Computed values

Task: estimate the RPBE result for magnesium aluminium oxide spinel in Fd3̄m, no. 227.
Answer: G_iso 94.3 GPa, polycrystalline elastic modulus E 239 GPa, Poisson's ratio (polycrystalline average) 0.268, single-crystal elastic constant C11 243 GPa, single-crystal elastic constant C12 136 GPa and single-crystal elastic constant C13 136 GPa
As measured, it has a shear modulus of 107 GPa (cubic, polycrystal, 293 K), a Young's modulus of 260 GPa (spinel, typical, dense ceramic), a Poisson's ratio of 0.26 (spinel, polycrystal, 293 K), a C11 of 279 GPa (spinel, single crystal, 298 K) and a C12 of 159.79 GPa (spinel, single crystal, 298 K, adiabatic, synthetic crystal, Brillouin scattering).

Q: What does r2SCAN+D4 give for Be2SiO4 in R-3?
A: The G_iso is 105 GPa, the polycrystalline elastic modulus E is 266 GPa, the Poisson's ratio (polycrystalline average) is 0.271, the single-crystal elastic constant C11 is 338 GPa, the single-crystal elastic constant C12 is 143 GPa and the single-crystal elastic constant C13 is 92.3 GPa.
When it is measured, the shear modulus is 98.9 GPa (phenacite, single crystal, 298 K, isotropic average), the C11 is 341.9 GPa, the C12 is 148 GPa and the C13 is 136 GPa (phenacite, single crystal, 298 K).

Task: estimate the LDA result for FeCr₂O₄ (ferrous chromite) in Fd3̄m, no. 227.
Answer: G_iso 58.8 GPa, polycrystalline elastic modulus E 162 GPa, Poisson's ratio (polycrystalline average) 0.374, single-crystal elastic constant C11 284 GPa, single-crystal elastic constant C12 178 GPa and single-crystal elastic constant C13 178 GPa
Measurements on it find a shear modulus of 104.9 GPa (chromite, spinel, single crystal, 298 K), a C11 of 322.5 GPa (chromite, single crystal, 298 K) and a C12 of 143.7 GPa (chromite, single crystal, 298 K).